* Li3NaGeO4 in I41/a: r2SCAN bulk elastic modulus 65 GPa
* Ag2Ba6As in P21/c: r2SCAN average Bader charge of Ba 0.89 e, average Bader charge of Ag -1.70 e, average Bader charge of As -1.95 e
* KVO6S in P212121: r2SCAN ratio of bulk to shear moduli (K/G) 1.90, longitudinal sound velocity 4.16 km s⁻¹, sound velocity vT (shear mode) 2.31 km s⁻¹, average sound velocity 2.58 km s⁻¹, Debye temperature 319 K, minimum phonon thermal conductivity 0.84 W/(m K)
* RhCa4N in C2/c: r2SCAN atomic volume 24.2 A^3/atom
* NbLuO4 in F-43m: HSE06 calculated minimum direct band gap 6.100 eV, Hill shear modulus 11.26 GPa, aggregate Young's modulus Y (VRH) 32.12 GPa, second-order elastic constant C11 82.41 GPa, second-order elastic constant C12 67.08 GPa, second-order elastic constant C44 14.58 GPa
* Zr2CoAg in P4/mmm: r2SCAN max. atomic-sphere spin moment ms 1.58 μ_B
* PbSrCl4 in P4/mmm: PBEsol calculated Eg 3.13 eV
* InAgZr2(110) in P4/mmm, 8.8 Å thin film: r2SCAN E_vac − EF 3.87 eV
* ZnAuCu2 in Pmm2: r2SCAN ε″ (interband, 0.5 eV) 80, ε″ (interband, 0.75 eV) 39, ε″ (interband, 1 eV) 21, ε″ (interband, 1.25 eV) 9.6, ε″ (interband, 1.5 eV) 5.4, ε″ (interband, 2 eV) 3.3
* RuAl(110) on top of KPrTe2(10-14), coincidence cell 2: r2SCAN+rVV10 shortest distance across the interface 2.64 Å, dipole-induced potential shift at the interface 1.13 eV
* Ba5Co5O13Cl in C2/m: r2SCAN+U electron occupation of the 5p subshell per barium atom 5.9, normalized first moment of the occupied Ba 5p projected density of states about the VBM -11.48 eV, electron occupation of the 3d subshell per cobalt atom 7.0, normalized first moment of the occupied Co 3d projected density of states about the VBM -3.99 eV, electron occupation of the 3p subshell per chlorine atom 5.8, normalized first moment of the occupied Cl 3p projected density of states about the VBM -3.10 eV
* Au12Ag3Ga in P4/mmm, neutral Au-on-Ag antisite (site 1 of 2), 32-atom cell: PBEsol density of states N(E) averaged over approximately EF ± 0.4 eV 0.320 states/eV per atom
* Ca3Te2S in P-3m1: r2SCAN+rVV10 specific heat capacity at constant volume cV (T = 298 K) 0.350 J g⁻¹ K⁻¹
* ordered Mg0.2Zn0.8S0.2Se0.8 in I-4m2, constrained to the CdZn4SSe4 lattice: PBEsol second-order elastic constant C13 48.00 GPa, second-order elastic constant C33 82.92 GPa, second-order elastic constant C44 32.91 GPa, Hill-averaged Poisson ratio 0.312, polycrystalline P-wave velocity 4.492 km s⁻¹, S-wave velocity of the polycrystalline material 2.350 km s⁻¹
* RuAg3Sr2O6 in C2/m: r2SCAN shifted to the HSE06 gap calculated absorption onset energy minus bandgap 0.41 eV, threshold energy for direct absorption of 10 per micrometer 2.69 eV, absorption coefficient at 589 nm from direct transitions 0.69 per μm, ideal solar conversion efficiency of a 0.5 micron thick PV cell without phonon-assisted absorption 16.2 %
* PdRh6Co in P4/mmm: HISS calculated Eg 0.00 eV
* Ti3Sb–6H-SiC(000-1) interface: r2SCAN energy per unit interface area 0.94 J m⁻²
* Cu3Ag2 in C2/m: PBEsol lowest q = 0 optical phonon frequency ν_opt (minus sign if imaginary) 112.0 cm-1, λ 0.146, mean free path of electrons at room temperature 36.63 nm
* wurtzite BeO, [11-20] axis strained uniaxially by +1%: GLLB-SC calculated Eg 11.21 eV; vs measured: unstrained BeO (wurtzite, P63mc): band gap 10.6 eV
* Zn4HfY in Pmmm: r2SCAN Drude plasma frequency 4.49 eV, Fermi velocity vF (rms) 4.62 ×10⁵ m/s, ρλ 12.2 ×10⁻¹⁶ Ω m², minimum plasma frequency 3.87 eV, highest plasma frequency ωp in any direction 5.45 eV, ρλ product along the best axis 8.51 ×10⁻¹⁶ Ω m²
* Ru2CaO6 in P-31m: r2SCAN AFM ordering temperature (TN) 294 K, asymptotic Curie temperature -841 K, min. magnon speed 11 km s⁻¹
* Al2Ga3N2P3(100) in I-4m2, 5.4 Å thin film: HSE12s E_vac − E_VBM 4.93 eV
* Mg4Pd5Bi4 in R3m: r2SCAN ΔHf -0.49 eV atom⁻¹
* SnO2(100)/AlInP2(112) [zincblende (110)]: r2SCAN+rVV10 with HSE06 band edges valence-band edge of SnO2 above that of AlInP2 -2.84 eV, conduction-band edge of SnO2 above that of AlInP2 -2.18 eV
* K2Ni3F8 in C2/m, at 300 K: r2SCAN+U frequency at 50% cumulative lattice thermal conductivity for 100 nm grains 60 cm-1, frequency at 90% cumulative lattice thermal conductivity for 100 nm grains 157 cm-1
* Tl2PbIn2I6 in C2/m: r2SCAN+rVV10 magnitude of the In quadrupole coupling constant 15.3 MHz, highest-frequency In NQR line 2.54 MHz
* strontium fluorapatite (Sr5P3O12F): r2SCAN energy separation ΔE to the next valence band 0.00 eV
* ScLuY2O6 in P-6m2, chlorine at the oxygen position (next to 3 Lu), substitution level 1/18: r2SCAN (remark: doubtful) energy of substitution 6.00 eV
* Y6ScIn in P4/mmm: r2SCAN nearest-neighbour bond length d(Y–In) 3.48 Å, nearest-neighbour bond length d(Y–Sc) 3.48 Å, minimum Y–Y interatomic distance 3.48 Å
* Cu3Hg2 in C2/m: r2SCAN bulk elastic modulus 103 GPa
* epsilon-Ni3N: PBEsol+DMFT long-time d-shell moment in the paramagnet (maximum over sites) 0.101 μ_B, instantaneous d-shell moment (maximum over sites) 1.073 μ_B, quasiparticle mass renormalisation 1.544
* Ga2Sc6O in Fm-3m: r2SCAN volumetric mass density 4.21 g/cm³, decomposition energy (negative if stable) 47 meV per atom, cohesive energy 4.68 eV atom⁻¹, D(EF) 0.73 per eV per atom